DFT results

crystal & space group & case & method & theoretical VBM–CBM gap [eV] & experimental value \\
\hline
orthorhombic Na$_{2}$HgPb & Cmcm, no. 63 & - & HSE & 0.00 & - \\
HgBrI & Cmc21 & at 2 GPa & HSE06+D3 & 2.85 & HgBrI (alloy, Cmc21) at ambient pressure: band gap = 2.7 eV (approximate absorption edge from UV-vis diffuse reflectance) \\
orthorhombic Mg$_{2}$Hf$_{3}$Zn$_{2}$ & Cmmm, no. 65 & - & r²SCAN & 0.00 & - \\
HgSc2S4 & Fd-3m & - & HSE & 1.13 & - \\